{"compound": "rock salt CsCl", "method": "GGA-PBEsol", "calculated energy band gap [eV]": 4.90, "measured": "CsCl (Pm-3m): band gap = 8.3 eV"}
{"compound": "Cd2Br3", "space_group": "P-3m1", "method": "DD-RSH-CAM with spin-orbit coupling", "calculated energy band gap [eV]": 3.29}
{"compound": "Pt2Ge", "space_group": "P31m", "system": "neutral Pt vacancy (11-fold site), 27-atom cell", "method": "GGA-PBEsol", "electronic density of states near the Fermi level (within about 0.4 eV) [states/eV per atom]": 0.224}
{"compound": "K2O2", "space_group": "P63/mmc", "method": "HSE", "calculated minimum direct band gap [eV]": 4.40}